First-principles data

Cu2 Na1 O4 in I4_1/a; r2SCAN meta-GGA; volume 11.2 Å³/atom
Br6 In1 U1 in R-3; r²SCAN+U; volume 37.4 Å³/atom
In2 Te5 V2 in P6_3/mmc; r²SCAN+rVV10; volume 30.5 Å³/atom
beta-Sn in I4_1/amd; LDA+SOC; volume 26.1 Å³/atom [measured: volume 27.05 Å³/atom (diffraction)]
Pt1 W5 in Cmmm; MACE-MPA-0 (machine-learned potential); volume 15.8 Å³/atom
Cu2CdSnSe3S in Cm; r2SCAN meta-GGA; volume 23.6 Å³/atom
Ca1 Mg1 Pb1 in P4/nmm, external pressure of 2 GPa; DFT-LDA; volume 25.5 Å³/atom
As4 Ba2 Ga2 Mg1 in C2/m; r²SCAN+rVV10; volume 25.4 Å³/atom
Cd1 Mg4 S4 Se1 in I-4m2, biaxially strained by -3% in the (110) plane; r2SCAN meta-GGA; volume 23.4 Å³/atom
Ag4 Y3 Zn4 in Immm; r2SCAN meta-GGA; volume 20.2 Å³/atom
Ga1 Si1 Ti1 in Cmcm, external pressure of 12 GPa; HSE06 hybrid DFT; volume 13.7 Å³/atom
CdHg2ZnTe4 in Pm; r2SCAN meta-GGA; volume 33.6 Å³/atom